First-principles data

* 2H-BaMnO3 (P63/mmc): r²SCAN B$_{0}$ 94 GPa
* Cd$_{4}$FeOSe$_{4}$ (I$\bar{4}$): SevenNet-l3i5 (machine-learned potential) B$_{0}$ 52 GPa
* Au$_{2}$In$_{3}$ (P6$_{3}$/mmc): r²SCAN B$_{0}$ 77 GPa
* arsenic(III) selenide (C2/m): r²SCAN+rVV10 B$_{0}$ 28 GPa [experiment: As2Se3 (amorphous): bulk modulus 14 GPa]
* oP10-chromium tetraboride: r²SCAN+rVV10 B$_{0}$ 285 GPa [experiment: bulk modulus 232 GPa]
* Hf$_{3}$ScGe$_{4}$Sb$_{4}$ (P$\bar{1}$): PET-OMat-S (machine-learned potential) B$_{0}$ 86 GPa
* ordered CdTe$_{0.2}$Se$_{0.8}$ (P3m1): r²SCAN+rVV10 B$_{0}$ 51 GPa
* cesium orthoarsenate (Pnma): r²SCAN B$_{0}$ 31 GPa
* V$_{3}$N$_{2}$ (R$\bar{3}$c): r²SCAN B$_{0}$ 300 GPa
* TaMn4Pt (F-43m): PET-OMat-S (machine-learned potential) B$_{0}$ 217 GPa
* layered antiperovskite Li$_{7}$O$_{2}$Br$_{3}$: r²SCAN B$_{0}$ 39 GPa
* HfTa$_{3}$Ni$_{2}$ (Fmm2): r²SCAN B$_{0}$ 206 GPa
* Ca$_{2}$RhVO$_{6}$ (P2$_{1}$/c): r²SCAN B$_{0}$ 196 GPa
* Nd$_{4}$Mg$_{7}$Ge$_{6}$ (C2/m): r²SCAN B$_{0}$ 64 GPa
* zinc-blende boron monoarsenide: MS2 B$_{0}$ 150 GPa [experiment: bulk modulus 148 GPa (zinc blende)]
* gadolinium manganite (Pnma): r²SCAN+U B$_{0}$ 165 GPa [experiment: bulk modulus 175 GPa (orthorhombic perovskite, 300 K, synchrotron powder XRD in DAC)]